CaGe4O9 (C2), Ge vacancy, site 4c at 0.22 0.29 0.32 by r²SCAN with HSE06 band edges (remark: further charges may be stable) => number of unpaired electrons per defect of charge +4 0.00, number of unpaired electrons per defect of charge +3 1, number of unpaired electrons per defect of charge +2 0.00, number of unpaired electrons per defect of charge 0 0.00, number of unpaired electrons per defect of charge -1 1, number of unpaired electrons per defect of charge -2 0.00
Al2PbZrO6 (R3), R3 order with 50% unlike pairs by SevenNet-l3i5 (machine-learned potential) => heat of formation -2.53 eV/atom
MgHfRuRh (F-43m) by HSE06 => elastic stiffness constant C44 78.42 GPa, Poisson's ratio (Voigt–Reuss–Hill average) 0.289, longitudinal acoustic velocity (polycrystalline average) 5.156 km s⁻¹, speed of sound (shear waves, polycrystal) 2.808 km s⁻¹, ΘD (elastic) 371.9 K
La2Rh3Si5 (Ibam) by r2SCAN => crystal density 6.90 g/cm³
Pd₃La₄Ge (No. 25) by r2SCAN => plasma energy 3.02 eV, root-mean-square Fermi velocity 3.68 ×10⁵ m/s, ρλ 21.1 ×10⁻¹⁶ Ω m², lowest free-carrier plasma energy 1.55 eV, maximum Drude plasma frequency 3.97 eV, ρλ product along the best axis 13.3 ×10⁻¹⁶ Ω m²
RbMnSe₂O₈ (No. 2) by r2SCAN => energy separation to the next valence band of the same spin 1.05 eV
RhNbGe (No. 216), Hᵢ center by DD-RSH-CAM => transition level ε(+/0) measured from the VBM 1.06 eV, transition level ε(+/0) measured down from the CBM 0.00 eV
Rh₂Mg₃Sb₄ (No. 9) by r²SCAN+rVV10 => heat of formation -0.38 eV/atom
AlYGe (No. 139) by r2SCAN => colour parameter L* 76, colour parameter a* 3, CIE 1976 b* coordinate 1, chroma (C*ab) 3
kermesite (Sb₂OS₂), N_O center, site multiplicity 2, Wyckoff letter i, coordinates 0.07, 0.91, 0.07 by r²SCAN+rVV10 with HSE06 band edges => ZPL (e⁻ capture at q = 0) 1.44 eV, relaxation energy E_rel (electron capture, initial charge 0) 0.30 eV, mean energy of the phonons coupled to electron capture by a center of charge 0 41 meV, lower bound on the HR factor for electron capture at charge 0 7.5, photoluminescence peak energy for radiative recombination of a conduction-band electron with the defect in charge state 0 1.13 eV
BaTe₄Cl₆ (No. 2) by r²SCAN+rVV10 => centre of gravity of the occupied Cl 3p states with respect to the top of the valence band -2.39 eV
Al₃Mo (No. 71) by r2SCAN => magnetic moment per atom 0.00 μB/atom
L12 Al₃Ti (No. 221), uniaxially strained by +0.5% along [110] by GW (G0W0 from PBE) => calculated energy band gap 0.00 eV [lab value: unstrained Al3Ti (phase not stated): band gap = 0 eV (metallic, no gap)]
FeV₆Ge (No. 200) by r2SCAN => Fermi-level density of states 1.00 per eV per atom
CuHfGe₂ (No. 129) by vdW-DF-cx => density of states within about 0.2 eV of the Fermi energy 0.383 states/eV per atom
Sn₂Ag₄Sr₃ (No. 12) by r2SCAN => EFG Vzz (Sn) 13.1 ×10²¹ V/m², η of the EFG at Sn 0.39
YPdAuSi2 (I-4m2) by r2SCAN => EFG Vzz (Y) 0.51 ×10²¹ V/m², η of the EFG at Y 0.00, η of the EFG at Pd 0.00
SbF₅ (No. 15) by r²SCAN+rVV10 => heat of formation -2.43 eV/atom
Ge₂Si₅C (No. 156), Ga_Si center (site 3 of 5), 20% Ga-doped by rMS-RPBEl => density of states within about 0.4 eV of the Fermi energy 0.147 states/eV per atom
SnCrCsSe₄ (No. 6) by r²SCAN+rVV10 => electron effective mass m* 0.59 m_e
Sn₂Ag₁₄Te₉ (No. 2) by r²SCAN+rVV10 shifted to the HSE06 gap => refractive index at 589 nm in a direction 45° from the a axis 3.89, principal index of refraction at λ = 589 nm with vibration direction 40° from c 3.99, n (λ = 589 nm, E at 39° to b) 4.74
Al₂ScYN₄ (No. 12) by LDA (VWN) (remark: doubtful) => electron effective mass m* 0.33 m_e
Zr₄ON₃ (No. 65) by r2SCAN => closest Zr–N contact distance 2.22 Å, closest Zr–O contact distance 2.37 Å
K3Ce2VS6 (C2/m) by r²SCAN+rVV10 => μ0M 0.15 T, spin polarization ratio at the Fermi level 100 %
Al₄CO₄ (No. 36), uniaxially strained by +1% along [100] by SCAN => mean atomic volume 12.3 Å3/atom [lab value: unstrained Al4CO4 (Cmc21): volume = 12.46 Å³/atom (diffraction)]
(105) Rh₂SrGe₂ surface (No. 139) by r2SCAN => surface energy per unit area 1.14 J/m²
Ta₂S₃ (No. 182) by r2SCAN => Ta root mean square displacement (1D RMSD) at 298 K 0.056 Å, S root mean square displacement (1D RMSD) at 298 K 0.065 Å
GaAuCu (No. 107) by r2SCAN => imaginary part of the interband dielectric function at 0.5 eV 26, imaginary part of the interband dielectric function at 0.75 eV 32, imaginary part of the interband dielectric function at 1 eV 58, imaginary part of the interband dielectric function at 1.25 eV 31, imaginary part of the interband dielectric function at 1.5 eV 20, imaginary part of the interband dielectric function at 2 eV 8.6
In₂TeS₄ (No. 12), -1.5% equibiaxial strain in (001) by PBEsol+D3(BJ) (remark: doubtful: it relaxed to a cell whose proportions differ from the given one's by over 8%) => mean atomic volume 22.9 Å3/atom
MnCd₂Rb₃F₉ (No. 164) by r²SCAN+U => calculated energy band gap 2.59 eV
BaZn2O3 (Immm), holes by r²SCAN + spin-orbit coupling => largest ratio of power factor to scattering time at room temperature 17 ×10¹⁰ W/(m K² s), largest ratio of power factor to scattering time at 600 K 34 ×10¹⁰ W/(m K² s), largest ratio of power factor to scattering time at 900 K 54 ×10¹⁰ W/(m K² s)
PtTa₆Sb (No. 200) by r2SCAN => spin contribution to the total magnetic moment with SOC 0.68 μB per formula unit